Formula  Space group  System  Functional  Remark  Result  expt.
Ag5AtF4  C2/m  -  r2SCAN  -  energy above hull 18 meV/atom; states at Fermi level 0.017 per eV per atom; unenhanced Sommerfeld coefficient 0.4 mJ/(mol K²); density 8.06 g/cm³; formation energy with spin-orbit coupling -0.940 eV/atom  -
VNiGe (001)  Pnma, orthorhombic  3.5 Å thin film  PBEsol+DMFT  -  electronic heat capacity coefficient γ 10.617 mJ/(mol K²)  -
ilmenite-type LiAsO3  R-3  element: Li  r2SCAN+rVV10, harmonic, at constant volume  -  harmonic heat capacity at 298 K by r2SCAN 84.5 J/(mol K)  -
MnVF5  C2/c  -  r2SCAN+U  -  isochoric heat capacity (50 K) 31.5 J/(mol K); isochoric heat capacity (100 K) 75.6 J/(mol K); isochoric heat capacity (200 K) 124.6 J/(mol K); isochoric heat capacity (298 K) 146.3 J/(mol K); isochoric heat capacity (600 K) 166.6 J/(mol K); isochoric heat capacity (1000 K) 171.5 J/(mol K)  -
Ti5In3  Fmmm  -  r2SCAN  -  energy above hull 40 meV/atom; cohesive energy 4.02 eV/atom; states at Fermi level 0.67 per eV per atom; unenhanced Sommerfeld coefficient 12.56 mJ/(mol K²); density 6.38 g/cm³  -
Y2Ag6Al  P-3m1, trigonal  -  r2SCAN  -  energy above hull 66 meV/atom; cohesive energy 3.46 eV/atom; states at Fermi level 0.42 per eV per atom; unenhanced Sommerfeld coefficient 8.91 mJ/(mol K²); density 7.80 g/cm³  -
Rh2Sb  Pnma, orthorhombic  -  PET-MAD, by thermodynamic integration  -  melting point by a universal potential 1554 K; heat of fusion by a universal potential 53.7 kJ/mol; change of volume on melting by a universal potential 6.9 %  melting point = 1713 K (congruent, approximate)
HfCuGe  I4/mmm  -  r2SCAN  -  energy above hull 0.0 meV/atom; cohesive energy 5.26 eV/atom; states at Fermi level 0.24 per eV per atom; unenhanced Sommerfeld coefficient 1.71 mJ/(mol K²); density 10.96 g/cm³; formation energy with spin-orbit coupling -0.548 eV/atom  -
glaserite-type Cs3NaMo2O8  -  -  r2SCAN  -  vibrational entropy (50 K) 87 J/(mol K); vibrational entropy (100 K) 195 J/(mol K); vibrational entropy (200 K) 347 J/(mol K); vibrational entropy (298 K) 454 J/(mol K); vibrational entropy (600 K) 668 J/(mol K); vibrational entropy (1000 K) 839 J/(mol K)  standard entropy = 467.2 J/(mol K) for Cs3NaMo2O8 (glaserite type, powder, 298 K, integration of low-temperature heat capacity)
Y2Pd2Bi  P4/mbm  -  r2SCAN  -  energy above hull 82 meV/atom; cohesive energy 4.67 eV/atom; states at Fermi level 0.62 per eV per atom; unenhanced Sommerfeld coefficient 7.30 mJ/(mol K²); density 8.77 g/cm³; formation energy with spin-orbit coupling -0.901 eV/atom  -
Ge36P11Se53 glass  -  -  r2SCAN+rVV10  a learned potential made the glass  vibrational entropy at 300 K 4.61 k_B per atom; zero-point energy 30.3 meV/atom  -
ZrCo2P2 (100)  I4/mmm, tetragonal  5.5 Å thin film  PBEsol+DMFT  -  electronic heat capacity coefficient γ 11.580 mJ/(mol K²)  -
Ir2Ni4In2BC  I4/mmm, tetragonal  -  PBEsol+DMFT  -  electronic heat capacity coefficient γ 13.80 mJ/(mol K²)  -
SrNbO3 (100)  Pnma, orthorhombic  5.7 Å thin film  PBEsol+DMFT  -  electronic heat capacity coefficient γ 7.385 mJ/(mol K²)  -
ScRu2RhGa4  R-3m  -  r2SCAN  -  energy above hull 91 meV/atom; cohesive energy 4.72 eV/atom; states at Fermi level 0.27 per eV per atom; unenhanced Sommerfeld coefficient 5.12 mJ/(mol K²); density 9.02 g/cm³  -
CuMnO3F  C2/m, monoclinic  -  r2SCAN+U  -  energy above hull 159 meV/atom; states at Fermi level 0.10 per eV per atom; unenhanced Sommerfeld coefficient 1.38 mJ/(mol K²); density 5.38 g/cm³  -